Calculated properties

hybrid DFT (HSE06) gives Ca2BiScO6 (P21/c, monoclinic) a calculated min. direct gap of 3.88 eV, a calculated E_gap with SO coupling of 3.76 eV and a calculated minimum direct band gap with spin-orbit coupling of 3.91 eV.

hybrid DFT (HSE06) predicts that InMoO4 (P21/c) has a calculated min. direct gap of 1.73 eV.

hybrid DFT (HSE06) gives CsHgBr2F (P21/m, monoclinic) a calculated min. direct gap of 3.21 eV, a calculated E_gap with SO coupling of 3.16 eV and a calculated minimum direct band gap with spin-orbit coupling of 3.16 eV.

hybrid DFT (HSE06) gives gamma-P3N5 a calculated min. direct gap of 4.82 eV.

r²SCAN+U predicts that Li2Mn2OF6 (P-1) has a calculated min. direct gap of 1.85 eV.

hybrid DFT (HSE06) predicts that C16H28N2O16S2 (P-1, triclinic) has a calculated min. direct gap of 4.13 eV and a calculated E_gap with SO coupling of 4.03 eV.

hybrid DFT (HSE06) gives Bi2TeSe2 (P-3m1, trigonal) a calculated min. direct gap of 1.50 eV. In experiments on Bi2TeSe2 (alloy, R-3m), the band gap is 0.25 eV (ARPES at 10-80 K).

r²SCAN+rVV10 predicts that CdAtBr (P21/m, monoclinic) has a calculated min. direct gap of 2.05 eV, a calculated E_gap with SO coupling of 1.35 eV and a calculated minimum direct band gap with spin-orbit coupling of 1.49 eV.

DFT (r2SCAN) gives CuSc2TaN4 (C2/m, monoclinic) a calculated min. direct gap of 0.46 eV.

hybrid DFT (HSE06) predicts that Li2PdBr6 (P-31m, trigonal) has a calculated min. direct gap of 2.14 eV and a calculated E_gap with SO coupling of 1.91 eV.

hybrid DFT (HSE06) predicts that Cs2(N3)Cl (P4/mbm) has a calculated min. direct gap of 5.17 eV and a calculated E_gap with SO coupling of 5.17 eV.

r²SCAN+U predicts that Ca2MnCrO6 (P-1) has a calculated min. direct gap of 0.59 eV.